Al4Ru5 (space group I4/mmm)
functional: PET-OMat-S (machine-learned potential)
V/N: 14.6 Å^3/atom

K2ZrTiO6 (space group Cm), +0.8% uniaxial strain along [100]
functional: r2SCAN+rVV10
V/N: 13.3 Å^3/atom

C24H26N4O6S2 (space group P-1)
functional: r2SCAN+rVV10
V/N: 9.2 Å^3/atom

NaCl-type NaI
functional: PBEsol, at 300 K with vibrations, on the crystal relaxed again in that
V/N: 34.2 Å^3/atom
measured: volume = 33.90 Å³/atom (diffraction)